Simulation summary

With r2SCAN, we obtain for CaY2AlN in P4/mmm a convex hull distance ΔE_hull of 35 meV/atom, an E_coh per atom of 4.70 eV/atom, a DOS at E_F of 0.11 per eV per atom, a bare linear specific-heat coefficient γ_b of 1.25 mJ/(mol K²) and a density ρ of 3.89 g/cm3.
Calculations on the (100) surface of LaRuGe in P4/nmm (film 4.3 angstroms in thickness) with PBEsol+DMFT yield a Sommerfeld constant of 8.487 mJ/(mol K²).
Calculations on CdCo2P2 in I4/mmm with PBEsol+DMFT yield a Sommerfeld constant of 12.580 mJ/(mol K²).
With r2SCAN+U, we obtain for KNiTc2O8 in C2/m a convex hull distance ΔE_hull of 65 meV/atom, a DOS at E_F of 0.27 per eV per atom, a bare linear specific-heat coefficient γ_b of 7.7 mJ/(mol K²) and a density ρ of 3.65 g/cm3.
Calculations on CaPt3P in P4/nmm with r2SCAN yield a S_vib at 50 K of 31.0 J/(mol K), a S_vib at 100 K of 78.0 J/(mol K), a S_vib at 200 K of 146.0 J/(mol K), a S_vib at 298 K of 191.0 J/(mol K), a S_vib at 600 K of 275.0 J/(mol K) and a S_vib at 1000 K of 338.0 J/(mol K).
Calculations on BaCe(CO3)2F in R-3m with r2SCAN+U yield an isochoric molar heat capacity at 50 K of 50 J/(mol K), an isochoric molar heat capacity at 100 K of 107 J/(mol K), an isochoric molar heat capacity at 200 K of 158 J/(mol K), an isochoric molar heat capacity at 298 K of 185 J/(mol K), an isochoric molar heat capacity at 600 K of 232 J/(mol K) and an isochoric molar heat capacity at 1000 K of 255 J/(mol K).
With r2SCAN, we obtain for Sr5SnSi2 in I4/mcm a convex hull distance ΔE_hull of 0.0 meV/atom, an E_coh per atom of 3.32 eV/atom, a DOS at E_F of 0.15 per eV per atom, a bare linear specific-heat coefficient γ_b of 2.88 mJ/(mol K²), a density ρ of 3.73 g/cm3 and a formation energy per atom including spin-orbit coupling of -0.622 eV/atom.
With r2SCAN, we obtain for Ca5In2P6 in Pbam a S_vib at 50 K of 32 J/(mol K), a S_vib at 100 K of 120 J/(mol K), a S_vib at 200 K of 280 J/(mol K), a S_vib at 298 K of 395 J/(mol K), a S_vib at 600 K of 611 J/(mol K) and a S_vib at 1000 K of 775 J/(mol K).
Calculations on Ta3MnAl2C in Fd-3m with r2SCAN yield a convex hull distance ΔE_hull of 0.0 meV/atom, an E_coh per atom of 6.54 eV/atom, a DOS at E_F of 0.28 per eV per atom, a bare linear specific-heat coefficient γ_b of 4.55 mJ/(mol K²), a density ρ of 11.13 g/cm3 and a formation energy per atom including spin-orbit coupling of -0.558 eV/atom.
With r2SCAN, we obtain for Ba2Au5In3 in Ibam a convex hull distance ΔE_hull of 24 meV/atom, an E_coh per atom of 3.47 eV/atom, a DOS at E_F of 0.41 per eV per atom, a bare linear specific-heat coefficient γ_b of 9.6 mJ/(mol K²), a density ρ of 10.31 g/cm3 and a formation energy per atom including spin-orbit coupling of -0.629 eV/atom.
Calculations on Mo2NiRh6 in C2/m with r2SCAN yield a convex hull distance ΔE_hull of 77 meV/atom, an E_coh per atom of 5.55 eV/atom, a DOS at E_F of 0.95 per eV per atom, a bare linear specific-heat coefficient γ_b of 20.16 mJ/(mol K²) and a density ρ of 11.68 g/cm3.
With r2SCAN, we obtain for Sc3ZrCu2 in P4/mmm a convex hull distance ΔE_hull of 31 meV/atom, an E_coh per atom of 4.42 eV/atom, a DOS at E_F of 0.78 per eV per atom, a bare linear specific-heat coefficient γ_b of 10.98 mJ/(mol K²) and a density ρ of 5.08 g/cm3.
Calculations on PtGe in P63/mmc with r2SCAN yield a convex hull distance ΔE_hull of 33 meV/atom, an E_coh per atom of 5.22 eV/atom, a DOS at E_F of 0.41 per eV per atom, a bare linear specific-heat coefficient γ_b of 1.92 mJ/(mol K²), a density ρ of 12.98 g/cm3 and a formation energy per atom including spin-orbit coupling of -0.409 eV/atom. Measurements on PtGe (Pnma) find a Sommerfeld coefficient of 1.39 mJ/(mol K²) (below 6 K, from the heat capacity, on a polycrystal) and a formation enthalpy of -91 kJ/mol (by direct synthesis calorimetry).
With r2SCAN, we obtain for SrAg2AlSi in Imm2 a convex hull distance ΔE_hull of 42 meV/atom, an E_coh per atom of 3.46 eV/atom, a DOS at E_F of 0.39 per eV per atom, a bare linear specific-heat coefficient γ_b of 4.55 mJ/(mol K²) and a density ρ of 5.62 g/cm3.
Calculations on SrInIrO6 in P-31c with r2SCAN yield a convex hull distance ΔE_hull of 111 meV/atom, an E_coh per atom of 4.65 eV/atom, a DOS at E_F of 0.50 per eV per atom, a bare linear specific-heat coefficient γ_b of 10.62 mJ/(mol K²), a density ρ of 6.17 g/cm3 and a formation energy per atom including spin-orbit coupling of -1.507 eV/atom.
Calculations on Ni2VTe2Se in P21/m with r2SCAN+rVV10 yield a convex hull distance ΔE_hull of 66 meV/atom, an E_coh per atom of 4.17 eV/atom, a DOS at E_F of 0.40 per eV per atom, a bare linear specific-heat coefficient γ_b of 5.64 mJ/(mol K²), a density ρ of 6.52 g/cm3 and a formation energy per atom including spin-orbit coupling of -0.423 eV/atom.